{"compound": "HoOH", "space_group": "F-43m", "method": "PBEsol", "largest on-site spin moment [Bohr magnetons]": 3.830}
{"compound": "RbOsF6", "space_group": "R-3m", "system": "on the lattice of CsOsF6", "method": "HSE06", "largest on-site spin moment [Bohr magnetons]": 1.731}
{"compound": "HfVSi2O7", "space_group": "C2", "method": "PBEsol", "largest on-site spin moment [Bohr magnetons]": 2.284}
{"compound": "LiCrS2", "space_group": "C2/m", "observed": "LiCrS2 (P-3m1): ordered moment 2.26 μB (powder, for Cr, neutron diffraction)", "method": "mBJ", "largest on-site spin moment [Bohr magnetons]": 2.702}
{"compound": "H2NiSeO5", "space_group": "C2/c", "method": "MS-B86bl", "largest on-site spin moment [Bohr magnetons]": 1.691, "median optical excitation energy [eV]": 9.329}
{"compound": "Sr2RuGaO6", "space_group": "Fm-3m", "method": "WC", "remark": "not the ground state", "largest on-site spin moment [Bohr magnetons]": 1.378}
{"compound": "AlFeO3", "space_group": "R3c", "method": "PBEsol+SOC", "remark": "not the ground state", "largest on-site spin moment [Bohr magnetons]": 3.998, "largest magnitude of the atomic orbital moment μL [Bohr magnetons]": 0.019}
{"compound": "PuF3 (plutonium(III) fluoride)", "space_group": "P63/m", "method": "HSE06", "largest on-site spin moment [Bohr magnetons]": 4.966}
{"compound": "wurtz-stannite Cu2FeSiS4", "system": "spins up-up-down-down", "observed": "Cu2FeSiS4 (Pmn21): ordered moment 2.9 μB (for Fe, 2 K, neutron powder diffraction)", "method": "HSE06", "largest on-site spin moment [Bohr magnetons]": 3.444}
{"compound": "MgCdMn4Te6", "space_group": "P3m1", "method": "MS2", "remark": "not the ground state", "largest on-site spin moment [Bohr magnetons]": 4.443}
{"compound": "Sr2FeTaO6", "space_group": "P21/c", "system": "(010) slab, 8.4 Å film", "method": "r²SCAN+rVV10", "remark": "not the ground state", "largest on-site spin moment [Bohr magnetons]": 4.060}
{"compound": "Fr2NaFeCl6", "space_group": "Fm-3m", "system": "(110) slab, 11.0 Å film", "method": "HSE06", "largest on-site spin moment [Bohr magnetons]": 4.195}
{"compound": "GdGa3O6", "space_group": "R3", "system": "+1.2% uniaxial strain along [0001]", "method": "LDA+U", "largest on-site spin moment [Bohr magnetons]": 6.861}
{"compound": "Cu2FeAlO4", "space_group": "P-31m", "method": "r2SCAN", "largest on-site spin moment [Bohr magnetons]": 4.083}
{"compound": "Fe2AlGa3", "space_group": "C2", "method": "PBEsol", "largest on-site spin moment [Bohr magnetons]": 0.495}
{"compound": "Mn3CoSi", "space_group": "P213", "system": "(001) slab, 9.0 Å film", "method": "PBEsol", "remark": "doubtful", "largest on-site spin moment [Bohr magnetons]": 3.276}